Simulation summary

HfZrSn (space group Pnma), (100) surface, 11.7 Å film by MACE-MPA-0 (machine-learned potential) -> surface energy 1.5 J m-2
Rh2InGe (space group Pmmn) by r2SCAN -> imaginary part of the dielectric constant due to interband transitions at 3 eV 11, imaginary part of the dielectric constant due to interband transitions at 5 eV 10
LaCu2In2 (space group C2/m) by r2SCAN -> shortest Cu–Cu distance 2.56 Å, shortest Cu–In bond length 2.62 Å, shortest La–Cu bond length 3.05 Å
BaRhAgSb2 (space group P4/nmm) by r²SCAN+rVV10 -> single-crystal elastic constant C11 130 GPa, single-crystal elastic constant C12 42.6 GPa, single-crystal elastic constant C13 60.5 GPa, single-crystal elastic constant C33 117 GPa, single-crystal elastic constant C44 37.7 GPa, single-crystal elastic constant C66 29.8 GPa
hexagonal lanthanum oxide, Sr_La-Sr_La complex by HSE06 (remark: the host may rearrange around Sr_La–Sr_La(0)) -> Eb (neutral pair from neutral constituents, isolated defects minus complex) 1.37 eV
PtSeTe, 2D form by r²SCAN+rVV10 -> calculated Eg 0.6 eV
Ca4HoO(BO3)3 (space group Cm) by r2SCAN (remark: signs depend on the cell's orientation) -> piezoelectric stress coefficient e31 0.35 C/m2, piezoelectric stress coefficient e32 0.54 C/m2, piezoelectric stress coefficient e33 -0.17 C/m2, piezoelectric stress coefficient e35 -0.12 C/m2
Mg2CdBr6·12H2O (space group R-3) by r²SCAN+rVV10 -> compression modulus 14 GPa
InGeS3 (space group P-31m), at 300 K by r²SCAN+rVV10 -> median speed of heat-carrying phonons along the lowest-κ direction 1.7 km/s, median τph (heat carriers, lowest-κ direction) 44 ps
RbPbCoCl5 (space group C2/c) by HSE06 -> magnitude of the largest Co magnetic moment within atomic spheres 2.61 Bohr magnetons
Ag3ZrCl2F6 (space group C2/m) by HSE06 -> calculated Eg 0.0 eV
PuBr2Cl4 (space group C2/m) by r²SCAN+rVV10 -> magnetic moment at the Pu site 3.93 Bohr magnetons
vertical TeO2/ZrNI heterostructure of monolayers by r²SCAN+rVV10 with HSE06 band edges (remark: this method failed a lab check: barrier for holes) -> valence band offset of ZrNI with respect to TeO2 1.259 eV
LuInO3 (space group P6_3cm), temperature: 300 K by r2SCAN -> size of cubic forces relative to harmonic forces in per cent for classical thermal motion 16, Γ_4ph as a percentage of Γ_total for heat-carrying phonons 4, tunnelling contribution as a percentage of thermal conductivity 5
Ti3Co3Al (space group Cmcm) by r2SCAN -> ρ 6.06 g/cc, energy relative to competing phases 183 meV per atom, energy of cohesion 4.84 eV per atom, N(EF) 0.57 per eV per atom
Ba2CuUO6 (space group I4/mmm) by r²SCAN+U -> net magnetic moment μ 0.0 μB/atom
Sc6HfZr2 (space group C2/m) by r2SCAN -> average Bader volume per Sc atom 18.1 Å3, average Bader volume per Hf atom 36.2 Å3, average Bader volume per Zr atom 32.7 Å3
zinc-blende GeSi, point defect Mn_i, growth conditions giving the lowest defect formation energy by r²SCAN with HSE06 band edges -> energy of defect formation with the Fermi level at the gap centre 2.50 eV
LaCoGe3 (space group I4mm) by PBE -> ΔHf -0.6 eV per atom
IrSiSe (space group P21/c) by r2SCAN -> mean phonon frequency ⟨ω⟩ for Ir atoms 154 cm⁻¹, mean phonon frequency ⟨ω⟩ for Si atoms 366 cm⁻¹, mean phonon frequency ⟨ω⟩ for Se atoms 195 cm⁻¹
alpha-Ga4GeO8, uniaxial strain ∥ [010]: +1.5% by N12 -> calculated Eg (direct) 2.456 eV
calcium scandate (space group Pnma), Ca diffusion via vacancies, ion charge: 2, path: the easiest by r²SCAN on a learned potential's paths -> migration energy barrier 0.82 eV
CaYAl (space group P63/mmc) by r2SCAN -> bare conduction-electron plasma energy Ep 1.66 eV, minimum unscreened plasma energy over polarizations 1.48 eV, energy of the lowest-lying plasmon 5.65 eV, −Re(ε)/Im(ε) at a wavelength of 633 nm 0.39, solar absorptance αs (opaque) 44 %, fraction of daylight transmitted by a 10-nm-thick film 35 %
Y3Si4 (space group Cmcm) by r2SCAN -> single-crystal elastic constant C11 140 GPa, single-crystal elastic constant C12 50.5 GPa, single-crystal elastic constant C13 46.7 GPa, single-crystal elastic constant C22 178 GPa, single-crystal elastic constant C23 33.1 GPa, single-crystal elastic constant C33 140 GPa
AgIn2S3Cl (space group R-3m) by HSE06 -> calculated Eg 1.9 eV
cobalt diphosphide (space group P2_1/c) by HSE06 -> calculated Eg 0.8 eV [expt.: band gap 0.34 eV (powder, temperature dependence of resistivity)]
Ce2CmN3 (space group Immm) by r2SCAN -> formation energy E_f calculated with spin–orbit coupling (SOC) -1.657 eV per atom, Fermi-level density of states g(EF) in the presence of SOC 0.62 per eV per atom
F-43m CdTe(110) on I-42d ZnGeP2(110) by r²SCAN+rVV10 with HSE06 band edges -> valence band offset of CdTe with respect to ZnGeP2 -0.374 eV, conduction band offset of CdTe with respect to ZnGeP2 -0.950 eV
UHBr2 (space group P6_3/mmc) by r²SCAN+rVV10 -> absolute value of the nuclear quadrupole coupling constant of bromine 22.4 MHz, frequency of the uppermost Br NQR line 11.2 MHz
ScAlN2 (space group P-4m2), (001) plane strained biaxially by -1% by r2SCAN -> lattice parameter a 3.229 Å, c-axis length 4.717 Å, ρ 3.375 g/cc, ⟨dNN⟩ 1.964 Å, distance from scandium to the closest atom in its first coordination shell 2.079 Å, longest Sc bond length in the first coordination shell 2.079 Å
LiAcPuO5 (space group C2/c) by HSE06 -> calculated Eg^dir 2.72 eV
InAl3P2As2 (space group P-4m2), +2% uniaxial strain along [110] by PBEsol -> strain energy per atom 2.047 meV per atom, uniaxial stress σ (positive in tension) 1.485 GPa